Simulation summary

CuPd2O3 (Cccm, no. 66) by r2SCAN+rVV10 => largest atomic magnetic moment 0.57 μB, μ0M 0.00 T, energetic preference for ferromagnetism over the lowest-lying alternative ordering -53 meV per magnetic atom
GaS (P-6m2, no. 187) by r2SCAN and r2SCAN+rVV10 => static dielectric constant ε0 8.1 [lab value: GaS (P63/mmc): static permittivity = 8.63 (average over crystal directions)]
film of F-43m CuCl (110) on Pmc2_1 AlGaN2 (100) [wurtzite (11-20)], fit 2 by r2SCAN+rVV10 => work of separation 1.09 J m⁻², minimum atom–atom distance between film and substrate 1.85 Å, interface dipole barrier -0.00964 eV
Cs2KYbF6 (Fm-3m, no. 225) by HSE06 => computed band-gap energy 6.80 eV
scheelite LaNbO4, at a temperature of 300 K by r2SCAN => phonon frequency below which 50% of the heat is carried for a grain size of 100 nm 68 cm-1, phonon frequency below which 90% of the heat is carried for a grain size of 100 nm 322 cm-1
ScFe4Sn6 (I-42m, no. 121) by r2SCAN => unsigned on-site spin magnetic moment (Fe, w/ SOC) 2.47 μB, net spin magnetisation including spin-orbit coupling 8.98 μB per formula unit
Al2Te3 (Cc, no. 9), at 2 GPa by r2SCAN => cell volume per atom 30.6 A^3/atom
Zr4MoPd3 (P4/mmm, no. 123) by r2SCAN => bare Drude plasma energy 4.56 eV, smallest eigenvalue of the unscreened plasma frequency tensor 4.06 eV, first (lowest) plasmon energy 11.55 eV, −ε′/ε″ (633 nm) 0.54, αs (opaque sample) 37 %, T_vis of a 10 nm film 32 %